First-principles data

We ran r2SCAN+rVV10 shifted to the HSE06 gap on As2Ca4Se in Fd-3m and found that its α at 589 nm (direct transitions only) is 0.097 per μm and its photovoltaic efficiency limit of a 0.5 μm film from direct optical transitions is 7.0 %. When AuCu2Zn in I4/mmm is calculated with r2SCAN, the electron-phonon resistivity at 300 K is 4 μΩ cm. When Ge(N2H6)F6·H2O in Pnma is calculated with HSE06, the computed electronic band gap is 8.2 eV. When smirnite (Bi2O5Te) is calculated with HSE06, the computed smallest valence-to-conduction band separation at the same k-point is 3.14 eV, the computed SOC-corrected band gap is 3.07 eV and the computed lowest direct bandgap including spin-orbit interaction is 3.07 eV. In experiments on Bi2O5Te (Aem2), the band gap is 3.21 eV. When Hf2NSnZr in Cmcm is calculated with r2SCAN, the resistivity × MFP, worst axis is 39.2 ×10⁻¹⁶ Ω m². When α-BeH2 in Ibam is calculated with HSE06, the computed smallest valence-to-conduction band separation at the same k-point is 6.67 eV, the mass per unit volume is 0.78 g/cm³ and the decomposition energy ΔEd (compound minus competing phases) is -76 meV per atom. Measurements on BeH2 (amorphous) find a density of 0.65 g/cm³ (298 K). When Al2Co2FeIr2Ti in P-4m2 is calculated with r2SCAN + spin-orbit coupling, the MAE density is -2.68 MJ/m³, the E_MCA is -0.58 meV per magnetic atom and the magnetization due to electron spin is 0.67 T. When AlLaTe2 in Pm is calculated with r2SCAN + spin-orbit coupling (remark: The undoped crystal's own electrons and holes change the coefficient by 10 μV/K or more up to 10¹⁸ per cm³ at 600 K and up to 10¹⁹ at 900 K, and the second set's often at heavier doping and lower temperature too. Those values hang on the gap, and on giving electrons and holes the same relaxation time. r2SCAN usually makes a gap too narrow. HSE06 gives these bands a gap of 0.56 eV), the lowest principal conductivity over scattering time at 300 K without doping is 6.9e-05 ×10¹⁸ per Ω m s, the lowest principal conductivity over scattering time at 600 K without doping is 0.017 ×10¹⁸ per Ω m s and the lowest principal conductivity over scattering time at 900 K without doping is 0.15 ×10¹⁸ per Ω m s.